Calculated properties

r2SCAN+rVV10 run on ordered LiI₀.₅Br₀.₂₅Cl₀.₂₅ [I-4] finished: average volume per atom = 27 Å³ per atom
r2SCAN+U run on MoGaLi₂O₄ [P2/c] finished: ρ_calc = 5.39 g/cm^3, formation energy with respect to competing phases = 28 meV/atom
SevenNet-l3i5 (machine-learned potential) run on KO₃Br [R3m], under 4.5 GPa finished: average volume per atom = 16 Å³ per atom; vs observed: KO3Br (R3m) at ambient pressure: volume = 16.95 Å³/atom (diffraction)
DFT-r2SCAN run on Heusler TiRu2Al [Fm-3m] finished: ΔEf = -0.8 eV per atom
PET-OMat-S (machine-learned potential) run on CuAl₂ [P-3m1], neutral Al-on-Cu antisite (AlCu), Al-rich case, periodic cell with 27 atoms finished: E_form = 0.2 eV
PET-MAD-S 1.6 (machine-learned potential) run on TaVN [P3m1] finished: lowest optical phonon frequency at Γ (imaginary shown as negative) = 101.3 cm^-1
r2SCAN+rVV10 run on ErOAt [P4/nmm] finished: ρ_calc = 9.04 g/cm^3, formation energy with respect to competing phases = -124 meV/atom
DFT-PBEsol run on GaAlAs2 [P3m1] finished: lowest optical phonon frequency at Γ (imaginary shown as negative) = 61.42 cm^-1, κl,avg (300 K) = 32.34 W/m·K, κL perpendicular to c at 300 K = 35.03 W/m·K, c-axis component of the lattice thermal conductivity tensor at 300 K = 26.96 W/m·K, average lattice thermal conductivity of the isotopically pure crystal at 300 K = 32.78 W/m·K; vs observed: Al0.5Ga0.5As (alloy, F-43m): thermal conductivity = 11 W/(m K) (alloy)
DFT-PBEsol run on NbLuPb₂O₆ [R3], compare: mixture finished: band gap calculated with the PBEsol functional = 2.83 eV
DFT-PBEsol run on Nb₂ZrPb₃O₉ [Cm] finished: ρ_calc = 8.490 g/cm^3, avg. NN distance rNN = 2.132 Å, cell length a = 10.08 Å, lattice constant b = 5.807 Å, lattice constant c = 6.965 Å, conventional unit cell angle β = 90.29 degrees
r2SCAN+rVV10 run on MnTe [Pnma] finished: ΔEf = -0.5 eV per atom; vs observed: MnTe (P63/mmc): formation enthalpy = -26.6 kcal/mol (298 K, calorimetry)
r2SCAN+D4 run on SBr₂ [I-4] finished: net spin moment = 0.0 μB/atom